Calculated properties

GdFe3(BO3)4 (#155) | r2SCAN0 (remark: in its own antiferromagnetic order) | net magnetic moment 0.00 μB/atom
NaPu3S4 (#65) | r²SCAN | net magnetic moment 2.12 μB/atom
Fe4Sb5O13 (P-1) | mBEEF (remark: not the ground state) | net magnetic moment 0.86 μB/atom
Ni2VTe3 (#194) | r²SCAN (remark: the magnetic order is undecided) | net magnetic moment 0.00 μB/atom
inverse Heusler Fe2CoGe | PBEsol+SOC | net magnetic moment 1.25 μB/atom; vs experiment: saturation moment per atom = 1.35 μB (polycrystal, 5 K, SQUID magnetometry at 5 T)
Fe2Co3 (#156), -2% uniaxial strain along [0001] | TASK | net magnetic moment 2.18 μB/atom
MnO2 (#162) | r2SCAN+U | net magnetic moment 0.00 μB/atom
MnSe2Br (#12) | r2SCAN+rVV10 | net magnetic moment 0.75 μB/atom
Sr6Ca2La (P-1) | r²SCAN | net magnetic moment 0.03 μB/atom
Ag2I3Br (P21/m) | r2SCAN+rVV10 | net magnetic moment 0.00 μB/atom
TlAg2Np3S8 (#160) | r2SCAN+rVV10 | net magnetic moment 0.66 μB/atom
VGe (P213) | r²SCAN | net magnetic moment 0.00 μB/atom
Mg3Pt (#194) | r²SCAN | net magnetic moment 0.00 μB/atom
zircon-type ErVO4 | r²SCAN (remark: 4f moments left out) | net magnetic moment 0.00 μB/atom
Ni2CoO2(BO3) ludwigite | r2SCAN+U | net magnetic moment 0.22 μB/atom
Li2TlPuCl8 (#65) | r2SCAN+rVV10 | net magnetic moment 0.42 μB/atom
alpha-Ca | r2SCANh | net magnetic moment 0.00 μB/atom
Al2WO5 (C2) | r²SCAN (remark: the magnetic order is undecided) | net magnetic moment 0.05 μB/atom
Fe2Co3Si (#65) | r²SCAN | net magnetic moment 1.79 μB/atom
Pt8Al (#139) | r²SCAN | net magnetic moment 0.00 μB/atom
LiMnAs (P4/nmm) | r²SCAN | net magnetic moment 0.00 μB/atom
CrSCl (#59) | rev-vdW-DF2+SOC | net magnetic moment 1.00 μB/atom
ScZnGa (#44) | r²SCAN | net magnetic moment 0.05 μB/atom
Co4Ni (#87) | r²SCAN | net magnetic moment 1.61 μB/atom